Calculated properties

[HSE06 hybrid DFT] triclinic Mn₃O₅ [P-1]: maximum magnitude of the atomic-sphere moment μ(Mn) = 3.42 Bohr magnetons
[r2SCAN meta-GGA] Cu2TiO4 [P1]: volume = 10.3 A^3/atom
[r2SCAN meta-GGA] monoclinic ordered Sr₀.₅Ca₀.₅Al₂O₄ [P2₁]: formation energy from the elements = -3.32 eV atom⁻¹
[r2SCAN meta-GGA] hexagonal CuEuAs(0001) [P6₃/mmc], top layer a half-occupied layer of Eu, then CuAs: surface formation energy = 1.13 J m⁻²
[r²SCAN+rVV10] monoclinic ordered Cs₀.₅Rb₀.₅RuS₂ [Cm]: Rb NQCC (absolute value) = 9.01 MHz, Rb NQR frequency ν_NQR (highest line) = 4.53 MHz, principal EFG component V_zz at the Ru site = -14.0 ×10²¹ V/m², Ru-site field-gradient asymmetry parameter = 0.02, Ru NQCC (absolute value) = 156 MHz, Ru NQR frequency ν_NQR (highest line) = 46.8 MHz
[r²SCAN with HSE06 band edges] orthorhombic ordered In₀.₅Al₀.₅N [Pmc2₁], N_In, at the chemical potentials of the host's decomposition phases: formation energy in the +2 charge state with the Fermi level at the valence band maximum = 4.42 eV, formation energy in the +1 charge state with the Fermi level at the valence band maximum = 5.09 eV, formation energy in the 0 charge state with the Fermi level at the valence band maximum = 6.33 eV, formation energy in the -1 charge state with the Fermi level at the valence band maximum = 8.35 eV
[r2SCAN meta-GGA] trigonal Zn₆IrEuBa [P3m1], in the BaCaIrZn₆ lattice: electronic density of states near the Fermi level (within about 0.2 eV) = 0.544 states/eV per atom, DOS spin polarization near E_F = 19.70 %, largest local magnetic moment (spin contribution) = 6.861 Bohr magnetons
[r²SCAN+U] cubic CrK₃F₆ [Fm-3m]: energy above the convex hull = 28 meV atom⁻¹, crystal density = 2.83 g/cm^3
[r²SCAN+D4] marcasite-type OsSb₂: volume = 21.5 A^3/atom [lab value: volume 21.26 Å³/atom (diffraction)]
[AFQMC] cubic CaSiO3 perovskite [Pm-3m]: energy of cohesion = 6.094 eV atom⁻¹
[r2SCAN meta-GGA] cubic Nb₆TaSb [Pm-3]: first-neighbor distance r(Nb–Nb) = 2.57 Å, NN Ta–Nb separation = 2.94 Å, NN Nb–Sb separation = 2.97 Å
[r²SCAN+rVV10] Cr₂AlC(0001)/Ti₈C₅(0001) interface: ideal work of separation (W_sep) = 5.55 J m⁻², minimum distance across the interface d_min = 1.90 Å, work function of Cr₂AlC minus that of Ti₈C₅ = -0.30 eV